Calculated properties

BaCdF4 (#36) / HSE06 hybrid DFT / calculated Eg (direct): 6.33 eV
BiCl6LiRb2 (#225) / r2SCAN+rVV10 / calculated Eg (direct): 4.45 eV / calculated energy gap including spin-orbit interaction: 2.89 eV
RbRh5S8 (#12) / HSE06 hybrid DFT / calculated Eg (direct): 1.74 eV / calculated energy gap including spin-orbit interaction: 1.43 eV
AlKP2S6 (#43) / HSE06 hybrid DFT / calculated Eg (direct): 3.62 eV / calculated energy gap including spin-orbit interaction: 3.55 eV
C11H14BrKN4O2Pt (#12) / HSE06 hybrid DFT / calculated Eg (direct): 3.91 eV / calculated energy gap including spin-orbit interaction: 3.77 eV / calculated smallest same-k valence-to-conduction gap with SOC: 3.81 eV
Na3Fe3(PO4)4 (C2/c) / HSE06 hybrid DFT / calculated Eg (direct): 3.76 eV
CaNaP (#189) / HSE06 hybrid DFT / calculated Eg (direct): 2.04 eV
B2H4O4 (#14) / MS2 / calculated Eg (direct): 5.33 eV
FNb3O7 (#8) / HSE06 hybrid DFT / calculated Eg (direct): 4.62 eV / calculated energy gap including spin-orbit interaction: 3.89 eV [measured: FNb3O7 (Cmmm): band gap = 3.39 eV (powder, UV-Vis diffuse reflectance)]
C18H10Cd2N4O12 (C2/m) / HSE06 hybrid DFT / calculated Eg (direct): 2.58 eV / calculated energy gap including spin-orbit interaction: 2.58 eV
CaCl6MgTl2 (#12) / HSE06 hybrid DFT / calculated Eg (direct): 5.08 eV / calculated energy gap including spin-orbit interaction: 4.73 eV / calculated smallest same-k valence-to-conduction gap with SOC: 4.80 eV
F6PbZr (#67) / HSE06 hybrid DFT / calculated Eg (direct): 6.57 eV